The (11-1) surface of KDy(CO3)2 (C2/c) (ending in O (out of CO2) over CO (out of CO2) and K) was studied in DFT-r2SCAN, where its outward relaxation of surface O atoms relative to the slab center equals -0.50 angstrom.

Within r2SCAN-L, hafnium zirconium carbide (HfZr3C4) (Cmmm, No. 65) is found to have a volume per atom of 12.9 Å3/atom.

Within DFT (LDA), Ga2BPAs2 (Imm2) (+3% biaxial strain in the (001) plane, other dimensions held) is found to have an average electron effective mass of 0.29 m0.

C6Cl4O2 (P21/c) (+1.5% biaxial strain in the (001) plane) was studied in GAM, where its directional harmonic mean hole mass ⟨1/mh*⟩⁻¹ equals 3.035 m0.

Within r2SCAN+rVV10, Al2Se2S (Imm2, No. 44) is found to have a bulk modulus of 36 GPa.

Within DFT-r2SCAN, the (100) surface of VW2O6 (P42/mnm) is found to have a workfunction of 4.89 eV.

Within r2SCAN+rVV10, a Fe4N (100)/Nb3Te (100) junction is found to have a work of separation per unit area of 4.00 J/m^2, a shortest film–substrate distance of 2.35 angstrom and a contact potential difference of 0.74 eV.

IrBrCl3 (Cc, No. 9) was studied in r2SCAN+rVV10, where its maximum ρλ over the transport axes equals 411 ×10⁻¹⁶ Ω m².

An oxygen substitutional on phosphorus in CuPt-ordered InGaP2 (R3m, No. 160) (site 3a at 0 0 0.62, in the growth that favours it most) was studied in r2SCAN with HSE06 band edges, where its E_form (EF at midgap) equals 1.08 eV.

Within DFT-HSE06, dolomite-type barium titanium borate is found to have a formation enthalpy of -2.94 eV/atom.

Within DFT-PBEsol, GaAl3AsSb3 (P3m1, No. 156) (+2.4% uniaxial strain along [0001]) (remark: without LO-TO splitting) is found to have a highest Γ-point phonon frequency of 335 1/cm.

D019 MoRh3 (P63/mmc) was studied in DFT-HSE06, where its lowest ω_opt(Γ) (< 0 if imaginary) equals 112.6 1/cm.

Within r2SCAN+rVV10, barium aluminum telluride (BaAl4Te7) (Pmn21, No. 31) is found to have a ΔE_hull of 33 meV/atom, an atomization energy per atom of 3.70 eV/atom, a mass per unit volume of 4.73 g cm⁻³ and a formation energy with SOC of -0.796 eV/atom.

potassium indium germanide (KInGe) (P4/nmm, No. 129) was studied in DFT-r2SCAN, where its unscreened Drude ħω_p equals 3.05 eV, its minimum Drude plasma frequency over polarization directions equals 0.34 eV, its first (lowest) plasmon energy equals 10.86 eV, its αs (opaque sample) equals 55 %, its luminous transmittance of a 10 nm thick film equals 27 % and its spectral width of the indefinite-permittivity range equals 0.48 eV.

Within DFT-r2SCAN, the Ti-Ir-Ga compound Ti2IrGa3 (P63/mmc, No. 194) is found to have a Ti-site μ_spin magnitude (incl. SOC) of 0.48 μ_B.

orthorhombic perovskite barium zirconium sulfide was studied in r2SCAN+rVV10, where its mass per unit volume equals 4.34 g cm⁻³, its decomposition energy ΔEd (compound minus competing phases) equals -32 meV/atom and its atomization energy per atom equals 5.65 eV/atom.

glassy silicon boron zinc oxide (B/(Si+B+Zn) = 0.33, Zn/(Si+B+Zn) = 0.09) was studied in DFT-r2SCAN (remark: a learned potential made the glass), where its static relative permittivity equals 4.197.

Within r2SCAN+rVV10, In2TeSe2 (C2/m) is found to have a bulk/shear modulus ratio of 1.89, a longitudinal acoustic velocity of 2.74 km s⁻¹, a transverse wave speed cT of 1.53 km s⁻¹, a vm of 1.70 km s⁻¹, a θ_Debye of 165 K and a κph,min of 0.34 W/m·K.

Na3SF (Pnma) was studied in EOM-CCSD, where its mean F-center absorption energy (EOM-CCSD) equals 3.90 eV, its F-centre transition energy (lowest band component, EOM-CCSD) equals 3.613 eV and its splitting of the F-center band components at the EOM-CCSD level equals 0.61 eV.

Within a dielectric-dependent hybrid + spin-orbit coupling, the AgNb0.75Sb0.25O3–SrTiO3 heterointerface on PbTiO3(001) is found to have a VBO (AgNb0.75Sb0.25O3 − SrTiO3) of 0.299 eV, a calculated Eg(AgNb0.75Sb0.25O3) of 2.534 eV and a calculated Eg(SrTiO3) of 3.431 eV.

Within DFT-r2SCAN, the Li-Lu-Ni-Sn compound LiLuNiSn (F-43m, No. 216) is found to have a volume per atom of 16.5 Å3/atom.

In experiments on undoped CuGaO2 (R-3m), the band gap is 2.55 eV (powder, optical absorption). Within LDA+U, Mn substituting for Cu in delafossite CuGaO2 (R-3m) (25% Mn) (remark: doubtful: the moment doesn't fit the electron count, so bands are partly filled on this k-mesh) is found to have a calculated largest eigenvalue gap in the neighborhood of the Fermi level of 0.826 eV and a calculated gap between the highest occupied and lowest unoccupied levels of 0.000 eV.

crystalline NiTc on an amorphous HfO2 substrate, interfacial oxygen 4.5 nm⁻² was studied in r2SCAN with HSE06 band edges (remark: a learned potential made the glass; doubtful), where its hole barrier height equals 3.197 eV.

the Li-Mn-Sn compound Li3Mn3Sn2 (P4mm, No. 99) was studied in DFT-r2SCAN, where its bulk modulus equals 45 GPa.